compound  symmetry  functional  result  measured
hafnium zirconium nitride (HfZrN₂)  P6₃/mmc, hexagonal  PBEsol  elastic constant C33 504.8 GPa; elastic constant C44 190.6 GPa; Poisson's ratio (Hill average) 0.217; longitudinal speed of sound in a polycrystal 7.010 km/s; transverse speed of sound in a polycrystal 4.216 km/s; elastic Debye temperature 612.9 K  -
TiMo₃C₂N₂  P3̄m1, trigonal  PBEsol  elastic constant C33 759.4 GPa; elastic constant C44 234.6 GPa; Poisson's ratio (Hill average) 0.227; longitudinal speed of sound in a polycrystal 8.975 km/s; transverse speed of sound in a polycrystal 5.333 km/s; elastic Debye temperature 816.1 K  -
orthorhombic cobalt monophosphide  -  vdW-DF2  elastic constant C33 208 GPa; elastic constant C44 75.0 GPa; elastic constant C66 73.4 GPa  -
Sr-Cu-Bi compound SrCuBi  R3m, rhombohedral  PBEsol  elastic constant C33 50.39 GPa; elastic constant C44 13.90 GPa; Poisson's ratio (Hill average) 0.279; longitudinal speed of sound in a polycrystal 3.145 km/s; transverse speed of sound in a polycrystal 1.742 km/s; elastic Debye temperature 191.4 K  -
HfMo3S6Te2  P3m1  r2SCAN+D3(BJ)  elastic constant C33 52.81 GPa; elastic constant C44 12.46 GPa; Poisson's ratio (Hill average) 0.251  -
Ti2CS  P63/mmc  PBEsol  elastic constant C33 381 GPa; elastic constant C44 180 GPa; elastic constant C66 126 GPa  -
Nb4AlC3  P63/mmc  OFR2  elastic constant C33 360 GPa; elastic constant C44 166 GPa; elastic constant C66 152 GPa  -
Ti₄InC₂O  P6̄m2, hexagonal  HISS  elastic constant C33 384.7 GPa; elastic constant C44 115.4 GPa; Poisson's ratio (Hill average) 0.206; longitudinal speed of sound in a polycrystal 7.970 km/s; transverse speed of sound in a polycrystal 4.852 km/s; elastic Debye temperature 694.7 K  -
AgLiHgSiTe₄  I4̄, tetragonal  Hartree-Fock+SOC  elastic constant C33 39.62 GPa; elastic constant C44 16.76 GPa; Poisson's ratio (Hill average) 0.280; longitudinal speed of sound in a polycrystal 3.078 km/s; transverse speed of sound in a polycrystal 1.703 km/s; elastic Debye temperature 173.9 K  -
Rb2NaP  P63/mmc  PBEsol  elastic constant C33 19.09 GPa; elastic constant C44 10.31 GPa; Poisson's ratio (Hill average) 0.251; longitudinal speed of sound in a polycrystal 3.159 km/s; transverse speed of sound in a polycrystal 1.820 km/s; elastic Debye temperature 187.7 K  -
bismuth germanate (Bi₄Ge₃O₁₂)  I4̄3d, cubic  vdW-DF2  elastic constant C33 104 GPa; elastic constant C44 36.3 GPa; elastic constant C66 36.3 GPa  C44 = 43.6 GPa (single crystal, 298 K)
cobalt nickel silicide (Co₂NiSi₂)  R3m, rhombohedral  PBEsol  elastic constant C33 322.7 GPa; elastic constant C44 81.41 GPa; Poisson's ratio (Hill average) 0.332; longitudinal speed of sound in a polycrystal 6.771 km/s; transverse speed of sound in a polycrystal 3.398 km/s; elastic Debye temperature 517.4 K  -
hexagonal gallium nitride  -  vdW-DF-cx  elastic constant C33 373 GPa; elastic constant C44 89.3 GPa; elastic constant C66 106 GPa  C33 = 398 GPa (wurtzite, single crystal, bulk), C44 = 105 GPa (298 K), C66 = 123 GPa
delta-niobium nitride  -  rev-vdW-DF2  elastic constant C33 706 GPa; elastic constant C44 73.9 GPa; elastic constant C66 73.9 GPa  C44 = 117 GPa (295 K, neutron scattering)
α-lithium iridate  -  revPBE  elastic constant C33 174 GPa; elastic constant C44 42.2 GPa; elastic constant C66 61.7 GPa  -
lanthanum platinum iridium phosphide (LaPtIrP₂)  I4̄m2, tetragonal  PBEsol  elastic constant C33 133.5 GPa; elastic constant C44 7.11 GPa; Drude plasma energy (mean over directions) 3.718 eV; Drude plasma energy (in the basal plane) 3.871 eV; Drude plasma energy (along c) 3.393 eV; resistivity times mean free path, ρλ (mean over directions) 14.92 10⁻¹⁶ Ω m²  -